rodolicoite (FePO4) by r2SCAN+U -> 50 K vibrational entropy 13.8 J/(mol K), 100 K vibrational entropy 35.4 J/(mol K), 200 K vibrational entropy 76.2 J/(mol K), 298 K vibrational entropy 111.0 J/(mol K), 600 K vibrational entropy 190.8 J/(mol K), 1000 K vibrational entropy 260.4 J/(mol K); vs measured: standard entropy 122.2 J/(mol K) (298.15 K, PPMS calorimetry)
Ag3TaSe2S2 (space group Cmm2, No. 35) by r2SCAN+rVV10 -> 50 K vibrational entropy 65.6 J/(mol K), 100 K vibrational entropy 138.4 J/(mol K), 200 K vibrational entropy 245.6 J/(mol K), 298 K vibrational entropy 317.6 J/(mol K), 600 K vibrational entropy 452.8 J/(mol K), 1000 K vibrational entropy 553.6 J/(mol K)
MgFe4P12 (space group Im-3, No. 204) by r2SCAN -> hull distance 99 meV per atom, cohesive energy per atom 3.92 eV per atom, DOS(E_F) 0.37 per eV per atom, unenhanced Sommerfeld coefficient γ 14.8 mJ/(mol K²), volumetric mass density 4.40 g/cm3
B1 ScS by PET-OMAD-S (machine-learned potential) -> average linear CTE at room temperature 10.52 ×10⁻⁶ K⁻¹, Grüneisen γ(300 K) 1.532, C_p at room temperature 45.00 J/(mol K), entropy at 298.15 K 49.54 J/(mol K)
Hf2Zr2C3 (space group C2/m) by r2SCAN -> hull distance 20 meV per atom, cohesive energy per atom 7.65 eV per atom, DOS(E_F) 0.32 per eV per atom, unenhanced Sommerfeld coefficient γ 5.32 mJ/(mol K²), volumetric mass density 9.35 g/cm3, ΔE_f with SOC -0.946 eV per atom
Pt5NiAg4 (space group P4/mmm, No. 123), lattice fixed to that of Pt5NiZn4 by PBEsol+DMFT -> linear specific heat coefficient γ 40.32 mJ/(mol K²)
CaLaMgSn (space group F-43m, No. 216) by r2SCAN -> hull distance 134 meV per atom, cohesive energy per atom 3.22 eV per atom, DOS(E_F) 0.84 per eV per atom, unenhanced Sommerfeld coefficient γ 7.88 mJ/(mol K²), volumetric mass density 4.52 g/cm3, ΔE_f with SOC -0.476 eV per atom
CoSi (space group Immm, No. 71) by PBEsol+DMFT -> linear specific heat coefficient γ 4.020 mJ/(mol K²); vs measured: CoSi (P213): Sommerfeld coefficient 1 mJ/(mol K²) (at a low temperature, from the heat capacity, on a single crystal)
Ag4ZnGa2 (space group Immm) by r2SCAN -> hull distance 53 meV per atom, cohesive energy per atom 2.64 eV per atom, DOS(E_F) 0.25 per eV per atom, unenhanced Sommerfeld coefficient γ 4.13 mJ/(mol K²), volumetric mass density 8.94 g/cm3
HfPdNiAl (space group P-6m2) by PBEsol+DMFT -> linear specific heat coefficient γ 6.872 mJ/(mol K²)
ScCo3As2 (space group C2/m) by r2SCAN -> hull distance 105 meV per atom, cohesive energy per atom 4.49 eV per atom, DOS(E_F) 0.57 per eV per atom, unenhanced Sommerfeld coefficient γ 7.98 mJ/(mol K²), volumetric mass density 7.60 g/cm3
Nb2V2CN3 (space group Pm, No. 6) by PBEsol+DMFT -> linear specific heat coefficient γ 14.488 mJ/(mol K²)
Am2Bi (space group I4/mmm, No. 139) by r2SCAN+rVV10 -> hull distance 0.0 meV per atom, cohesive energy per atom 3.37 eV per atom, DOS(E_F) 0.55 per eV per atom, unenhanced Sommerfeld coefficient γ 3.87 mJ/(mol K²), volumetric mass density 11.96 g/cm3, ΔE_f with SOC -0.716 eV per atom
Y2RuZnC (space group P4/mmm), -2% biaxial strain in the (100) plane by PBEsol+DMFT -> linear specific heat coefficient γ 3.310 mJ/(mol K²)
Sr3CaCu2O6 (space group Cm, No. 8) by r2SCAN -> C_V at 50 K 40 J/(mol K), C_V at 100 K 121 J/(mol K), C_V at 200 K 217 J/(mol K), C_V at 298 K 254 J/(mol K), C_V at 600 K 287 J/(mol K), C_V at 1000 K 295 J/(mol K)
Fe3Ni2Pd3 (space group Pmmm) by r2SCAN -> hull distance 39 meV per atom, cohesive energy per atom 4.55 eV per atom, DOS(E_F) 0.54 per eV per atom, unenhanced Sommerfeld coefficient γ 10.24 mJ/(mol K²), volumetric mass density 9.74 g/cm3